* rhombohedral C5 Mo1 Si3 W1 (space group R3m, no. 160): PBEsol formation energy 0.20 eV atom⁻¹
* Sc3ZrN3 (space group I-43m): r2SCAN formation energy -1.83 eV atom⁻¹
* orthorhombic dititanium nitride (space group Pmmn, no. 59): r2SCAN+SOC formation energy -1.38 eV atom⁻¹; vs lab value: Ti2N (P42/mnm): formation enthalpy -397.4 kJ/mol, or -1.373 eV/atom (handbook value quoted as experimental)
* monoclinic Ba1 Ga1 Sr3 (space group C2/m, no. 12): r2SCAN formation energy -0.16 eV atom⁻¹
* trigonal As1 Ga1 Si1 Te1 (space group P3m1, no. 156): r2SCAN+rVV10 formation energy -0.18 eV atom⁻¹
* monoclinic Hg3 Pb3 Se1 Te5 (space group Cm, no. 8): PET-OMAD-S (machine-learned potential) formation energy -0.17 eV atom⁻¹
* orthorhombic Ir5 Ni1 (space group Amm2, no. 38): MACE-MPA-0 (machine-learned potential) formation energy 0.06 eV atom⁻¹
* tetragonal Br4 Ce1 Cs2 I2 (space group I4/mmm, no. 139): r2SCAN+rVV10 formation energy -1.85 eV atom⁻¹
* rhombohedral As2 Ga4 In1 Sb3 (space group R3m, no. 160): LDA formation energy -0.15 eV atom⁻¹
* tetragonal Al4 Rh5 W1 (space group P4/mmm, no. 123): OFR2 (remark: doubtful: it includes the strain energy of another functional's geometry) formation energy -0.87 eV atom⁻¹
* triclinic Cl9 Np1 Te1 (space group P1̄, no. 2): r2SCAN+rVV10 formation energy -1.28 eV atom⁻¹
* rhombohedral Pb5 S2 Se2 Te1 (space group R3m, no. 160): MACE-MPA-0 (machine-learned potential) formation energy -0.52 eV atom⁻¹
* ThOS (space group P4/nmm): vdW-DF-cx formation energy -3.19 eV atom⁻¹
* monoclinic As1 Cd2 P3 Sn2 (space group C2, no. 5): r2SCAN+rVV10 formation energy -0.17 eV atom⁻¹
* orthorhombic Ca1 Cd2 O3 (space group Cmmm, no. 65): rev-vdW-DF2 (remark: doubtful: it includes the strain energy of another functional's geometry) formation energy -1.55 eV atom⁻¹
* TbCu(SO4)(OH)3 (space group Pnma): r2SCAN+U formation energy -1.86 eV atom⁻¹